Simulation summary

SrMgP$_{3}$O$_{2}$N$_{5}$ [No. 14] by r2SCAN → hole effective mass at 28° from [101] 2.4 m_e, hole effective mass at 13° from [10−1] 7.5 m_e, m$_{h}$* (∥ b) 7.5 m_e
Ba$_{3}$Tb$_{2}$IrO$_{9}$ [No. 164] by r2SCAN → energy separation to the next valence band of the same spin 0.05 eV
BiGaCrO5 [C2/c] by HSE06 → calculated smallest valence-to-conduction band separation at the same k-point 0.90 eV
kesterite copper zinc germanium sulfide [I-4, #82], substitutional aluminum impurity at the germanium site (Al_Ge), in the growth that favours it most by r2SCAN with HSE06 band edges → defect formation energy ΔH$_{D}$,q (q = 0, E$_{F}$ = E$_{V}$) 0.96 eV, defect formation energy ΔH$_{D}$,q (q = -1, E$_{F}$ = E$_{V}$) 1.03 eV
La$_{3}$CuSiSe$_{7}$ [No. 173], Si antisite on the Cu site (Si$_\text{Cu}$) by HSE06 → charge-state transition level (3+/2+) referenced to the VBM 0.35 eV, charge-state transition level (3+/2+) under the CBM 1.92 eV, charge-state transition level (2+/1+) referenced to the VBM 0.95 eV, charge-state transition level (2+/1+) under the CBM 1.32 eV
Co$_{2}$IrPd [No. 123] by r2SCAN (remark: metallic, and in good metals electrons carry most of the heat) → ratio of bulk to shear moduli (K/G) 2.12, longitudinal acoustic velocity 5.18 km s⁻¹, transverse elastic wave velocity v$_{t}$ 2.79 km s⁻¹, mean sound speed 3.11 km s⁻¹, Debye characteristic temperature 393 K, theoretical minimum κ$_{L}$ 1.1 W/(m K)
ordered In$_{0.4}$Ga$_{0.4}$Al$_{0.2}$As [No. 119], biaxially strained by +0.8% in the (001) plane by PET-OMat-S (machine-learned potential) → lowest optical-branch frequency at the BZ center (negative for an imaginary mode) 47.07 cm⁻¹
AlAs by r2SCAN → r2SCAN phonon thermal conductivity in the a direction at room temperature from Boltzmann transport theory 101.92 W/(m K), BTE-calculated b-direction phonon thermal conductivity κ$_{ph}$ at room temperature in r2SCAN 101.92 W/(m K), lattice thermal conductivity along the c axis at room temperature (BTE, r2SCAN) 101.92 W/(m K), thermal-conductivity-weighted median phonon mean free path at room temperature from r2SCAN BTE calculations 415.0 nm, isotropic average of the lattice thermal conductivity tensor at room temperature without isotopic disorder (phonon Boltzmann equation, r2SCAN meta-GGA) 101.92 W/(m K), fractional four-phonon contribution to the inverse lifetime of heat-carrying phonons at room temperature from Boltzmann transport theory at the r2SCAN level 17.8 % [expt.: thermal conductivity 0.8 W/(cm K) (zincblende), thermal conductivity 98 W/(m K) (300 K)]
ordered In$_{0.25}$Ga$_{0.75}$P$_{0.25}$As$_{0.75}$ [No. 156] by HSE06 → calculated minimum vertical band gap 0.842 eV
CaTiS$_{3}$ [No. 62], valence-band holes by HSE06 + SOC → thermopower S with 1e+18 carriers/cm³ at 900 K 517 uV/K, thermopower S with 1e+19 carriers/cm³ at 900 K 415 uV/K, thermopower S with 1e+20 carriers/cm³ at 900 K 239 uV/K, thermopower S with 1e+21 carriers/cm³ at 900 K 117 uV/K
1T-ZrS$_{2}$, Zr vacancy defect (Vac$_\text{Zr}$), at the allowed chemical potentials that minimize its formation energy by r2SCAN+rVV10 with HSE06 band edges → defect formation energy ΔH$_{D}$,q (q = -2, E$_{F}$ = E$_{V}$) 5.41 eV, defect formation energy ΔH$_{D}$,q (q = -3, E$_{F}$ = E$_{V}$) 6.89 eV, defect formation energy ΔH$_{D}$,q (q = -4, E$_{F}$ = E$_{V}$) 7.77 eV
Ag$_{6}$AuSn [No. 187] by r2SCAN → single-crystal elastic constant C11 143 GPa, single-crystal elastic constant C12 88.1 GPa, single-crystal elastic constant C13 73.2 GPa, single-crystal elastic constant C33 156 GPa, single-crystal elastic constant C44 24.1 GPa
Cu$_{2}$GeO$_{3}$ [No. 9] by r2SCAN + SOC (remark: The undoped crystal's own electrons and holes change the coefficient by 10 μV/K or more up to 10¹⁸ per cm³ at 300 K, up to 10²⁰ at 600 K and up to 10²¹ at 900 K, and the second set's often at heavier doping and lower temperature too. Those values, of which some even have their sign reversed, hang on the gap, and on giving electrons and holes the same relaxation time. r2SCAN usually makes a gap too narrow. HSE06 gives these bands a gap of 1.53 eV) → undoped electrical conductivity over relaxation time along the third principal axis at room temperature 0.0065 ×10¹⁸ per Ω m s, undoped electrical conductivity over relaxation time along the third principal axis at 600 K 0.36 ×10¹⁸ per Ω m s, undoped electrical conductivity over relaxation time along the third principal axis at 900 K 1.7 ×10¹⁸ per Ω m s
Ge$_{3}$N$_{4}$ [No. 220] by r2SCAN (remark: without LO-TO splitting) → highest-frequency Γ mode without LO–TO splitting 857 cm⁻¹ [expt.: Ge3N4 (Fd-3m): highest zone-centre phonon 856 cm⁻¹ (powder, Raman spectroscopy)]
Ga$_{2}$BP$_{3}$ [No. 44] by PBEsol → formation energy from the elements -0.3 eV per atom
ZnIrF$_{6}$ [No. 148] by PBEsol → density of states within about 0.2 eV of the Fermi energy 0.846 states/eV per atom, spin polarization ratio near the Fermi energy -97.02 %, shear modulus (VRH average) 22.95 GPa, Young's modulus (Voigt–Reuss–Hill average) 56.12 GPa, stiffness matrix element C11 54.18 GPa, stiffness matrix element C12 6.46 GPa
La$_{3}$Zn$_{7}$Ga$_{4}$ [No. 12] by r2SCAN → formation energy from the elements -0.5 eV per atom
Pb$_{2}$Cu(AsO$_{4}$)$_{2}$ [No. 12] by r2SCAN → cell volume per atom 16 Å³/atom
rhenium (0001)/rutile-structured tin dioxide (110) by r2SCAN+rVV10 → interface distance d$_{int}$ 1.80 angstrom
filled β-manganese Mo$_{3}$Co$_{2}$N (1 1 0), terminated by 2 Co (out of Co$_{2}$N) over 2 Co and, on the other side, terminated by N (out of Co$_{2}$N) over 2 Mo by r2SCAN → mean surface energy γ 2.70 J/m², mean direction-averaged surface stress (tensile positive) 1.9 N/m
Zn$_{0.6875}$Mg$_{0.3125}$O/Mg$_{0.375}$Cd$_{0.0625}$Zn$_{0.5625}$O (substrate: ZnO(0001)) by HSE06 + SOC (remark: this method failed a lab check: barrier for holes) → ΔE$_{v}$ (Zn0.6875Mg0.3125O relative to Mg0.375Cd0.0625Zn0.5625O) 0.061 eV
Li2CdSiSeS2Te [P1] by PBEsol → bulk modulus 39 GPa
LuGeBi [No. 63], same cell size and shape as YGeBi by PBEsol+U+D3(BJ) → density of states within about 0.2 eV of the Fermi energy 0.359 states/eV per atom
AcCuIrO5 [P-1] by HSE06 → largest absolute integrated magnetization in any Ir atomic sphere 0.87 μ_B, largest absolute integrated magnetization in any Cu atomic sphere 0.67 μ_B, largest absolute integrated magnetization in any O atomic sphere 0.21 μ_B